r2SCAN gives BaPb3O4 (space group Cmmm) a heat of formation of -1.5 eV atom⁻¹.

r2SCAN+rVV10 shifted to the HSE06 gap gives Sr2CaI6 (space group C2/m, #12) a n(589 nm) at 39° from c of 1.93, a real part of the refractive index for E ∥ b at 589 nm of 1.94 and a refractive index at 589 nm in a direction 47° from the a axis of 1.94.

r2SCAN predicts that Ba2CaScSb2 (space group P-4m2, #115) has an average volume per atom of 35 A^3/atom.

r2SCAN+rVV10 gives C30H26N4S4 (space group P-1) an electron density-of-states effective mass of 5.1 m0, a CB effective density of states at 300 K of 2.9e+20 cm⁻³, an energy separation to the next conduction band of 0.01 eV, an effective hole mass of 5.7 m0, a hole DOS effective mass of 6.5 m0 and a valence band effective density of states N_v at 300 K of 4.1e+20 cm⁻³.

r2SCAN+rVV10 with HSE06 band edges gives a neodymium-site vacancy (V_Nd) in Na3NdSc2Te6 (space group C2/m, #12) (in the growth regime where the defect forms most readily) (remark: further charges may be stable) a formation energy with the Fermi level at midgap of 1.17 eV.

r2SCAN predicts that La2Ni3PtSb4 (space group P-4m2, #115) has a free-carrier plasma frequency of 3.65 eV, an rms band velocity at the Fermi level of 5.40 ×10⁵ m/s, an electrical resistivity times electron MFP of 21.0 ×10⁻¹⁶ Ω m², an ω_p,min of 3.05 eV, an ω_p,max of 3.92 eV and a product of bulk resistivity and mean free path (ρ_0λ) along the optimal axis of 17.9 ×10⁻¹⁶ Ω m².

r2SCAN gives NaLiB2N2H10 (space group P-1, #2) an energy offset between the first and second valence bands of 0.00 eV.

r2SCANh predicts that anatase (TiO2) has an average volume per atom of 11 A^3/atom. As measured, it has a volume of 11.36 Å³/atom (diffraction).

HSE06 gives interstitial selenium (Se_i) in MgHg3Se4 (space group P-43m, #215) (remark: further charges may be stable) a (+4/+2) thermodynamic transition level above the valence band edge of 0.13 eV, a (+4/+2) thermodynamic transition level below the conduction band edge of 0.64 eV, a (+2/0) thermodynamic transition level above the valence band edge of 0.36 eV and a (+2/0) thermodynamic transition level below the conduction band edge of 0.40 eV.

PBEsol gives Mg7HgS2Te6 (space group Pm) an average distance from Mg to its 4 nearest neighbors of 2.702 Å and an average distance from Hg to its 4 nearest neighbors of 2.795 Å.

r2SCAN+rVV10 predicts that Y5SbSe5 (space group C2/m, #12) has a N_4d(E_F) of Y in states/(eV·Y atom) of 0.55, a N_5s(E_F) of Sb in states/(eV·Sb atom) of 0.003, a N_5p(E_F) of Sb in states/(eV·Sb atom) of 0.081 and a N_4p(E_F) of Se in states/(eV·Se atom) of 0.054.

r2SCAN+rVV10 with HSE06 band edges gives Pna21 BeSiN2(010) on P42/mnm SnO2(100), fit 2 a valence band offset of BeSiN2 with respect to SnO2 of 1.11 eV and a conduction band offset of BeSiN2 with respect to SnO2 of 4.76 eV.